Simulation summary

Rb2KRuOF5 (#107) / HSE / computed min. direct gap 3.31 eV
zinc-blende boron phosphide / HSE06+D3 / computed min. direct gap 4.40 eV / crystal density 3.08 g/cm³ / ΔE vs. competing phases -342 meV/atom; vs measured: density 2.97 g/cm³ (cubic); BP (F-43m): smallest direct gap 4.25 eV (film, photo- and electroreflectance)
tin monosulfide (#129) / HSE / computed min. direct gap 0.72 eV; vs measured: SnS (alpha-SnS, orthorhombic Pnma): smallest direct gap 1.3 eV (single crystal, 300 K, spectroscopic ellipsometry)
KAl2O2(PO4) (#15) / HSE / computed min. direct gap 6.59 eV / computed band-gap energy (incl. SOC) 6.51 eV
Tl2Ag2SnTe4 (#42) / r2SCAN+rVV10 / computed min. direct gap 0.74 eV / computed band-gap energy (incl. SOC) 0.42 eV
Tl2CrF6 (P-3m1) / HSE / computed min. direct gap 2.41 eV / computed band-gap energy (incl. SOC) 2.38 eV
ordered Hf0.5Zr0.5SiO4 (#119) / HSE / computed min. direct gap 6.93 eV / computed band-gap energy (incl. SOC) 6.54 eV / computed spin-orbit-corrected direct band-gap energy 6.93 eV
LiLaTh2N4 (#63) / HSE / computed min. direct gap 1.91 eV / computed band-gap energy (incl. SOC) 1.24 eV / computed spin-orbit-corrected direct band-gap energy 1.63 eV
SiBCP (P3m1) / r²SCAN / computed min. direct gap 2.79 eV
Ca3GeO4Cl2 (#62) / r²SCAN / computed min. direct gap 5.02 eV
cadmium telluride (#62) / HSE / computed min. direct gap 1.20 eV / computed band-gap energy (incl. SOC) 0.97 eV / computed spin-orbit-corrected direct band-gap energy 0.97 eV; vs measured: CdTe (F-43m): band gap 1.49 eV (300 K); CdTe (zincblende, F-43m): band gap 1.49 eV (298 K, direct)
Na2LiAs (#194) / r²SCAN / computed min. direct gap 1.04 eV
CrOF (#63) / HSE / computed min. direct gap 4.10 eV
Mn3W2O8 (#15) / r2SCAN+U / computed min. direct gap 1.84 eV
Al2PuCl8 (#15) / HSE / computed min. direct gap 2.42 eV
NiInTeO6 (#102) / HSE / computed min. direct gap 1.75 eV / computed band-gap energy (incl. SOC) 1.68 eV
C2H8MnN10 (P21) / HSE / computed min. direct gap 4.29 eV
KCu4AsS4 (#4) / B3LYP (remark: it relaxed far from the starting structure) / computed min. direct gap 2.96 eV
perovskite CaZrS3 (Pnma) / r2SCANh / computed min. direct gap 2.09 eV / computed band-gap energy (incl. SOC) 2.07 eV / crystal density 3.40 g/cm³ / ΔE vs. competing phases 33 meV/atom
monoclinic gallium(III) sulfide (#9) / HSE / computed min. direct gap 2.96 eV / computed band-gap energy (incl. SOC) 2.95 eV; vs measured: band gap 2.8 eV, band gap 3.2 eV
Ag3US4 (P2/c) / HSE / computed min. direct gap 0.95 eV
Rb2SrPa2O7 (#139) / HSE / computed min. direct gap 5.15 eV / computed band-gap energy (incl. SOC) 4.66 eV / computed spin-orbit-corrected direct band-gap energy 4.69 eV
Sr6N3H2Br (P-3m1) / HSE / computed min. direct gap 2.82 eV / computed band-gap energy (incl. SOC) 2.81 eV
Na2LiTiCl6 (P1) / HSE / computed min. direct gap 2.78 eV
YTeCl (#59) / HSE / computed min. direct gap 2.21 eV / computed band-gap energy (incl. SOC) 1.79 eV / computed spin-orbit-corrected direct band-gap energy 2.10 eV
KBC6H2 (#12) / HSE / computed min. direct gap 1.27 eV
RbUOS2 (#11) / HSE / computed min. direct gap 3.08 eV
Li2CoCl4 (#10) / HSE / computed min. direct gap 4.41 eV
Rb2TlPaTe4 (#10) / HSE / computed min. direct gap 1.46 eV / computed band-gap energy (incl. SOC) 0.98 eV / computed spin-orbit-corrected direct band-gap energy 1.26 eV
Sr2BiGaS5 (Cmc21) / HSE / computed min. direct gap 2.63 eV / computed band-gap energy (incl. SOC) 2.15 eV / computed spin-orbit-corrected direct band-gap energy 2.47 eV
BaBe2N2 (#140) / GW (G₀W₀@r2SCAN) / computed min. direct gap 2.76 eV / quasiparticle residue at the top of the valence band 0.76 / spectral weight of the quasiparticle peak at the CBM 0.82 / computed band-gap energy (incl. SOC) 2.72 eV / computed spin-orbit-corrected direct band-gap energy 2.76 eV
Li6AgF12 (#148) / HSE / computed min. direct gap 0.33 eV